HSE06 predicts that the (0001) surface of tetradymite-type Sb2Te2Se in R-3m (ending in Te over Sb, from the bulk band edges) has a CBM depth below vacuum of 4.38 eV.
HSE06 predicts that antisite vanadium on the Sc sublattice in scheelite-type ScVO4 (remark: further charges may be stable) has a charge-state transition level (+2/+1) referenced to the VBM of 0.93 eV, a charge-state transition level (+2/+1) under the CBM of 3.04 eV, a charge-state transition level (+1/0) referenced to the VBM of 1.77 eV, a charge-state transition level (+1/0) under the CBM of 2.20 eV, a charge-state transition level (0/-1) referenced to the VBM of 3.52 eV and a charge-state transition level (0/-1) under the CBM of 0.46 eV.
r2SCAN+U gives monoclinic Rb2NaPuCl6 in P21/c, no. 14 an E_f of -2.33 eV atom⁻¹.
r2SCAN with HSE06 band edges predicts that PdGe on AlGaSb2(001) (remark: this method failed a lab check: a barrier's change between two contacts on one III–V crystal; this method failed a lab check: a barrier's change between two nitrides or other such compounds on Si or Ge) has an n-type Schottky barrier height of 0.51 eV and a p-type Schottky barrier height of 0.34 eV.
r2SCAN gives Hf5CoRu4 in P4/mmm a μ_0M_s of 0.087 T and an electron spin polarisation at εF of 40 %.
r2SCAN gives BaAuIn4 in Cmcm a calculated bandgap of 0.00 eV.
r2SCAN with independent particles and HSE06's gap, where absorption reaches 1 per μm predicts that CdSb-type ZnAs (r²SCAN-relaxed geometry) (remark: by direct transitions alone, 0.50 eV above the indirect gap) has a calculated optical bandgap (Eg^opt) of 1.40 eV. Experiment gives ZnAs (Pbca) a band gap of 0.9 eV (diffuse reflectance).
r2SCAN gives CsGeH3 in Pnma a ΔE_hull of 0.0 meV per atom, a cohesive energy per atom of 2.53 eV atom⁻¹ and a calculated density of 3.19 g/cm^3.
r2SCAN gives hexagonal Ta3SnB2 in P63/mmc, no. 194 a calculated band gap with SOC of 0.00 eV.
PBEsol predicts that tetragonal Ru3GeSi2 in P4/mmm, no. 123 has an E_f of -0.57 eV atom⁻¹.
r2SCAN with HSE06 band edges gives a N_Al center in cubic ordered Ga0.75Al0.25N in P-43m, no. 215 (in the growth limit that most favours this defect) a defect formation energy with EF halfway between the VBM and CBM of 8.88 eV.
r2SCAN gives LaPt4Ga6 in P-6m2 a B0 of 143 GPa.